crystal & symmetry & system & expt. & method & remark & result \\
\hline
full-Heusler Fe$_2$TiSi & - & - & - & r2SCAN meta-GGA & - & band edge's slope at 300 K (conduction edge at a fixed lattice) -0.11 meV/K; band edge's zero point shift (conduction edge at a fixed lattice) -39 meV; band edge's shift at 300 K (conduction edge at a fixed lattice) -57 meV \\
CaMoF6 & R-3 & (0001) surface, ending in Ca over 3 F, from the bulk band edges & - & r2SCAN+U & - & surface electron affinity 5.68 eV \\
CuCN$_2$ & R$\bar{3}$m & -4.5% uniaxial strain along [0001] & unstrained CuCN2 (Cmcm): volume 10.86 Å³/atom (diffraction) & r2SCAN meta-GGA & - & volume 10.0 Å³/atom \\
CdSe & P6$_3$mc & - & - & r2SCAN with spin–orbit coupling & The undoped crystal's own electrons and holes change the coefficient by 10 μV/K or more up to 10¹⁸ per cm³ at 900 K, and the second set's often at heavier doping and lower temperature too. Those values hang on the gap, and on giving electrons and holes the same relaxation time. r2SCAN usually makes a gap too narrow. HSE06 gives these bands a gap of 1.43 eV & undoped conductivity over relaxation time (a, 600 K) 0.00026 ×10¹⁸ per Ω m s; undoped conductivity over relaxation time (a, 900 K) 0.012 ×10¹⁸ per Ω m s; undoped conductivity over relaxation time (c, 600 K) 0.00027 ×10¹⁸ per Ω m s; undoped conductivity over relaxation time (c, 900 K) 0.012 ×10¹⁸ per Ω m s \\
CaNpRh5P2 & P4/mmm & - & - & r2SCAN meta-GGA & - & field gradient Vzz (Ca) -3.25 ×10²¹ V/m²; field gradient's asymmetry (Ca) 0.07; quadrupole coupling size (Ca) 3.21 MHz; highest NQR line (Ca) 0.687 MHz; field gradient Vzz (P) 5.33 ×10²¹ V/m²; field gradient's asymmetry (P) 0.03 \\
CaAlGe & P6$_3$/mmc & - & - & r2SCAN meta-GGA & - & field gradient Vzz (Al) 1.27 ×10²¹ V/m²; field gradient's asymmetry (Al) 0.00; quadrupole coupling size (Al) 4.50 MHz; highest NQR line (Al) 1.35 MHz; field gradient Vzz (Ge) -1.75 ×10²¹ V/m²; field gradient's asymmetry (Ge) 0.00 \\
C$_4$H$_3$CuI$_2$N$_2$ & P2$_1$/c & - & - & r2SCAN+rVV10 & - & formation energy 0.05 eV/atom \\
L12 PtPd$_3$ & - & - & - & optB86b-vdW & without LO-TO splitting & highest zone-center phonon 219 cm-1 \\
LiBeAs & P4/nmm & -1.5% biaxial strain in the (100) plane & unstrained LiBeAs (P4/nmm): volume 14.57 Å³/atom (diffraction) & r2SCAN+D3(BJ) & - & volume 13.8 Å³/atom \\
Pb8Tb18RuI18 & P-3m1 & - & - & r2SCAN+rVV10 & 4f moments left out; the magnetic order is undecided & largest atomic moment 0.09 μB; magnetisation 0.01 T; size of the spin polarisation at Fermi level 11 % \\
Cr(110) on Sc2O3(110) (bixbyite structure) & - & - & - & r2SCAN+rVV10 & - & spacing 1.45 Å \\
beta-SrCN$_2$ & - & - & - & r2SCAN shifted to the HSE06 gap & - & refractive index at long wavelengths 1.77; electronic permittivity 3.15; refractive index at 589 nm 1.81; birefringence at long wavelengths 0.485; birefringence at 589 nm 0.527; Abbe number 34 \\
Ti$_2$Mn$_2$CoRhGe$_2$ & P$\bar{4}$m2 & - & - & r2SCAN meta-GGA & - & energy above hull 170 meV/atom; cohesive energy 4.64 eV/atom; density 8.47 g/cm³ \\
LiTlZnS2 & I-4m2 & - & - & r2SCAN meta-GGA & - & energy above hull 36 meV/atom; cohesive energy 3.15 eV/atom; density 5.46 g/cm³; formation energy with spin-orbit coupling -0.907 eV/atom \\
Ag3Zn2In & Pmmn & - & - & r2SCAN meta-GGA & - & plasma frequency 7.48 eV; rms Fermi velocity 12.3 ×10⁵ m/s; resistivity times mean free path 11.4 ×10⁻¹⁶ Ω m²; lowest plasma frequency 6.95 eV; highest plasma frequency 8.26 eV; resistivity times mean free path along best axis 9.65 ×10⁻¹⁶ Ω m² \\
NaCoPO$_4$ & Pnma & - & - & HSE06 hybrid DFT & - & theoretical band gap 4.94 eV \\
GaSi$_3$N$_5$ & Pm & - & - & r2SCAN meta-GGA & - & density 3.90 g/cm³; energy above competing phases 70 meV/atom; cohesive energy 5.60 eV/atom \\
Ba$_2$P$_7$Br(100) surface & P2$_1$/m & Br-terminated, with Ba and 2 P beneath & - & r2SCAN+rVV10 & - & surface energy 0.50 J/m2 \\
KIn$_2$PuI$_6$ & R3 & - & - & r2SCAN+rVV10 & - & magnetic moment 0.50 μB/atom \\
ScIr$_3$B$_4$(11$\bar{2}$0) surface & P6$_3$/m & terminated by half a layer of B, with Sc$_2$B$_2$ beneath and, on the other side, terminated by half a layer of B, with Ir beneath & - & r2SCAN meta-GGA & - & mean surface energy 2.63 J/m²; mean tensile surface stress averaged over directions 2.7 N/m \\
In6Ga & P21/c & - & - & r2SCAN meta-GGA & - & width of the hyperbolic range of photon energy 0.00 eV; chroma C* 0.0; lightness L* 94; redness a* 0.00; yellowness b* 0.0; least plasma energy over polarisations 4.64 eV \\
BaScCuTe$_3$ & Cmcm & Pb dopant on a Ba site (Pb$_\text{Ba}$), 1 in 6 & - & HSE06 hybrid DFT & doubtful: it includes the strain energy of another functional's geometry & substitution energy 3.63 eV \\
LaSeF & P63/mmc & (10-13) surface & - & r2SCAN meta-GGA & - & surface energy 0.76 J/m2 \\
Tl2SeCl2Br4 & I4/m & (101) surface, 5.8 Å film & - & GGA-PBEsol & - & surface ionization energy 6.64 eV \\
TiN (100)/BaMgF$_4$ (010) interface, coincidence cell 2 & - & - & - & r2SCAN+rVV10 & - & shortest distance across 2.34 Å; interface dipole 0.334 eV \\
Y$_4$AuS$_3$ & Cmmm & - & - & r2SCAN meta-GGA & - & states at Fermi level with spin-orbit coupling 0.54 per eV per atom \\
Hf$_2$WIn & P4/mmm & - & - & r2SCAN meta-GGA & - & nearest neighbours (Hf–W) 2.87 Å; nearest neighbours (Hf–In) 3.05 Å \\
C$_{30}$H$_{14}$F$_{10}$ & P$\bar{1}$ & - & - & r2SCAN+rVV10 & - & distance to the next valence band 1.05 eV \\
NaNbS2 & P63/mmc & - & - & HSE06 hybrid DFT & - & electronic permittivity 10.5; refractive index 3.23; birefringence 1.371; reflectance below the gap 0.278; electronic polarisability 13.0 Å³ per formula unit \\
chalcopyrite AgAlTe$_2$(102) surface & - & Te-terminated, with Ag$_2$Al$_2$Te$_2$ beneath, from the bulk band edges & - & HSE06 hybrid DFT & - & surface electron affinity 3.55 eV \\
CsNiIrBr6 & P312 & - & - & r2SCAN+U+rVV10 & - & energy above hull 63 meV/atom; density 4.80 g/cm³; formation energy with spin-orbit coupling -0.812 eV/atom \\
Mn2SnS4 & Cmmm & (010) surface, ending in SnS2 over Mn2S2, from the bulk band edges & - & r2SCAN meta-GGA & - & surface electron affinity 4.87 eV \\